1. SrHfS3 (I4/mcm): HSE06 calculated band gap E$_g$ 2.05 eV
2. Cs$_2$PtF$_4$Cl$_2$ (I4/mmm), (100) slab, 3.5 Å thick: r2SCAN calculated band gap E$_g$ 2.53 eV
3. CaV3(P2O7)2 (P21/c): HSE06 calculated band gap E$_g$ 4.04 eV
4. SnNb2O6 (C2/c), -3.6% uniaxial strain along [100], other dimensions held: PBEsol calculated band gap E$_g$ 1.56 eV [measured: unstrained SnNb2O6 (C2/c): band gap 2.3 eV]